DFT results

formula	method	calculated band-gap energy [eV]	observed
tetradymite-type Bi2TeSe2	GW (G0W0@r2SCAN)	1.16	Bi2TeSe2 (alloy, R-3m): band gap 0.25 eV (ARPES at 10-80 K)